* MgZnTe2 [P-4m2]: DD-r2SCANH calculated band gap 2.8 eV
* Bi$_{2}$V$_{3}$(PO$_{4}$)$_{6}$ [No. 1]: r2SCAN+U calculated band gap 0.6 eV
* zinc gold fluoride ZnAu$_{2}$F$_{8}$ [No. 14]: DFT-r2SCAN calculated band gap 2.3 eV
* Bi2WO4(TeO3)2 [C2/c]: DFT-HSE06 calculated band gap 3.9 eV
* cesium rubidium cadmium phosphide Cs$_{2}$Rb$_{2}$CdP$_{2}$ [No. 166]: SCAN+rVV10 calculated band gap 0.9 eV
* LiEuPSe$_{4}$ [No. 40], based on the r²SCAN-rVV10 crystal structure: PBE0 calculated band gap 2.1 eV [lab value: optical gap 2.0 eV (at an unstated temperature)]
* iridium aluminum oxide IrAlO$_{4}$ [No. 47], Pmmm ordering, 50% unlike pairs: DFT-HSE06 (remark: doubtful) calculated band gap 0.0 eV
* ordered ZnSe$_{0.5}$Te$_{0.5}$ [No. 160], +1% equibiaxial strain in (0001): DFT-r2SCAN calculated band gap 1.0 eV [lab value: unstrained ZnSe0.5Te0.5 (alloy, F-43m): band gap 2.3 eV]
* manganese gallium germanide Mn$_{2}$GaGe [No. 107], (100) facet, 4.1 Å thick film: DFT-r2SCAN calculated band gap 0.0 eV
* AgBS$_{2}$ [No. 161]: DFT-HSE06 calculated band gap 3.0 eV
* iron gold antimonide FeAuSb$_{4}$ [No. 10], -1.5% equibiaxial strain in (001): DFT-PBEsol calculated band gap 0.0 eV
* Cu$_{4}$AgZn$_{5}$ intermetallic [No. 123]: DFT-r2SCAN calculated band gap 0.0 eV
* W4C2SiGe [P-6m2], on the lattice of Ta4C2SiGe: DFT-HSE06 calculated band gap 0.0 eV
* thallium sulfide Tl$_{2}$S [No. 164]: DFT (LDA) calculated band gap 0.0 eV [lab value: Tl2S (R-3): band gap 1.0 eV (approximate)]
* TlTaF6 [R-3]: DFT (LDA) calculated band gap 4.6 eV
* Ce$_{2}$HfN$_{2}$S$_{2}$ [No. 139]: DFT-HSE06 (remark: doubtful) calculated band gap 1.1 eV
* ordered In$_{0.4}$Al$_{0.6}$As$_{0.4}$Sb$_{0.6}$ [No. 160]: DFT-PBEsol calculated band gap 0.2 eV
* CaB2C2 [I4/mcm]: GW (G₀W₀@r2SCAN) calculated band gap 1.0 eV
* Y2V4Fe3C3 [C2/c]: DFT-r2SCAN calculated band gap 0.0 eV
* NaMoF4 [P21/c]: DFT-HSE06 calculated band gap 3.9 eV
* H$_{8}$NC$_{3}$Cl [No. 14], uniaxially strained by +2.4% along [010], zero transverse strain: r2SCAN+D3(BJ)-ATM calculated band gap 6.1 eV
* C$_{3}$H$_{3}$N$_{7}$O$_{3}$ [No. 2]: r2SCAN+D4 calculated band gap 3.5 eV
* Cd$_{2}$Ge$_{3}$O$_{8}$ [No. 12]: DFT-HSE06 calculated band gap 3.5 eV
* sodium strontium ruthenium oxide NaSrRuO$_{4}$ [No. 107]: DFT-r2SCAN calculated band gap 0.7 eV
* spinel Yb$_{2}$CdS$_{4}$: HSEsol calculated band gap 2.0 eV [lab value: optical gap 2.5 eV (spinel, approximate, optical absorption)]
* barium strontium zinc oxide BaSr$_{2}$Zn$_{3}$O$_{6}$ [No. 5], at a pressure of 3 GPa: DD-r2SCANH calculated band gap 5.2 eV
* BiK2RbCs3As [P3m1], 1 + 1 superlattice: DFT-HSE06 calculated band gap 0.4 eV
* InB$_{2}$Al$_{4}$N$_{7}$ [No. 160]: DFT-HSE06 calculated band gap 2.2 eV
* Y$_{2}$SSe$_{2}$ [No. 166], with the lattice vectors of Bi$_{2}$SSe$_{2}$: HSE06+D3 calculated band gap 2.6 eV
* PrMnGeO$_{5}$ [No. 2]: r2SCAN+U (remark: 4f levels left out) calculated band gap 1.5 eV
* potassium osmium bromide K$_{2}$OsBr$_{6}$ [No. 12], (110) facet, 11.7 Å thick film: DFT-r2SCAN calculated band gap 0.3 eV
* ordered In$_{0.6}$Al$_{0.4}$P$_{0.8}$As$_{0.2}$(010) surface [No. 44], 8.1 Å thick film: DFT-r2SCAN calculated band gap 1.3 eV